DFT results

[r²SCAN+SOC] hexagonal GaIn2Mg3Ba3 (P-62m), +2% biaxial strain in the (11-20) plane: cell volume per atom = 33.3 Å3/atom
[MS2] cubic Zn2AgSc (F-43m): cell volume per atom = 16.4 Å3/atom
[MS2] rhombohedral ordered GeS0.25Se0.25Te0.5 (R3m), at 1.5 GPa: cell volume per atom = 22.8 Å3/atom
[r²SCAN+D3(BJ)] monoclinic C14H10N2 (P21/c): cell volume per atom = 9.0 Å3/atom; vs experiment: volume 9.51 Å³/atom (296 K, diffraction)
[r2SCAN] Ca3GaP3 (Cmce): cell volume per atom = 23.3 Å3/atom
[r2SCAN] tetragonal Pd5Pt4 (I4/mmm), at 6 GPa: cell volume per atom = 14.9 Å3/atom
[r2SCAN] monoclinic GaIn3Ca (C2/m): cell volume per atom = 25.1 Å3/atom
[LDA] monoclinic ordered Cd0.4Hg0.6S0.2Te0.8 (Cm), -0.8% uniaxial strain along [010]: cell volume per atom = 31.6 Å3/atom
[LDA] Pt3Al (Pm-3m), +1.6% biaxial strain in the (110) plane: cell volume per atom = 14.6 Å3/atom
[SevenNet-0 (machine-learned potential)] Co7Cu (Fm-3m): cell volume per atom = 11.1 Å3/atom
[r²SCAN-L] tetragonal RhZrHf4 (P4/mmm): cell volume per atom = 20.8 Å3/atom
[SevenNet-l3i5+D3(BJ) (machine-learned potential)] C16H15 (P-1): cell volume per atom = 8.6 Å3/atom